Reported measurements

| composition | volume of the unit cell [Å³], lab-measured |
|---|---|
| BaAl2Si3N4O4 (Cmc21, Z = 4, 298 K, diffraction) | 735.7 |
| Ni3P2O8 (P21/c, Z = 2, diffraction) | 276.9 |
| Y3Al5O12 (garnet, Ia-3d, 160 atoms per cell) | 1737 |
| Fe3C (Pnma, Z = 4, 160 K, diffraction) | 154.8 |
| CuH4Pb2Cl2O4 (P4mm, 13 atoms per cell, diffraction) | 190.2 |
| Cs2PtF6 (P-3m1, 9 atoms per cell, 298 K, powder X-ray diffraction) | 168.4 |
| CsPbF3 (R3c, hexagonal axes, Z = 6, neutron powder diffraction) | 655.1 |
| ScRh3 (Pm-3m, Z = 1, polycrystal) | 59.46 |
| FeNi3 (cP4, Pm-3m, Z = 1) | 44.74 |
| CsCl (NaCl structure, Fm-3m, Z = 4, 758 K, high-temperature phase) | 354.7 |
| CeP5O14 (P1, Z = 2, diffraction) | 541.2 |
| Nb2Al3Pd (alloy, P63/mmc, Z = 2, X-ray diffraction) | 187.8 |